When Ga$_{4}$Pr$_{9}$ in I4/m is calculated with r2SCAN, the interband ε2 (0.5 eV) is 60, the interband ε2 (0.75 eV) is 37, the interband ε2 (1 eV) is 33, the interband ε2 (1.25 eV) is 33, the interband ε2 (1.5 eV) is 29 and the interband ε2 (2 eV) is 22. When Ba3CaSe4 in P4/mmm (-4.5% uniaxial strain along [110], other dimensions held) is calculated with RS-DDH, the calculated band gap is 2.96 eV. When NiO$_{4}$Ta in I4$_{1}$md is calculated with r2SCAN+U shifted to the HSE06 gap, the refractive index at long wavelengths is 2.72, the electronic permittivity is 7.42, the refractive index at 589 nm is 3.86, the birefringence at long wavelengths is 0.113, the birefringence at 589 nm is 0.181 and the onset of direct absorption at 1 per μm is 2.14 eV. When Cl$_{8}$In$_{2}$SrU in Pmmm is calculated with r2SCAN+rVV10, the energy above hull is 79 meV/atom, the cohesive energy is 3.92 eV/atom, the density is 4.06 g/cm³ and the formation energy with spin-orbit coupling is -1.934 eV/atom. We ran r2SCAN on SrCu2GeSe4 in Ama2 and found that its bulk over shear modulus is 1.86, its longitudinal sound speed is 3.91 km/s, its transverse sound speed is 2.19 km/s, its mean sound speed is 2.44 km/s, its Debye temperature is 252 K and its minimum lattice thermal conductivity is 0.56 W/(m K). Measurements on it find a Debye temperature of 240 K (polycrystal, calorimetric, Cp/T against T^2). We ran r2SCAN on CoGa$_{2}$Sc in Cmcm and found that its bulk modulus is 120 GPa. When CaO$_{8}$Ti$_{4}$ in P$\bar{1}$ is calculated with HSE06, the calculated band gap is 1.61 eV. When BCaO$_{5}$Ru in C2/c is calculated with r2SCAN, the electron mass (along c) is 0.46 m_e, the electron mass (normal to the bc plane) is 3.7 m_e and the electron mass (along b) is 5.9 m_e.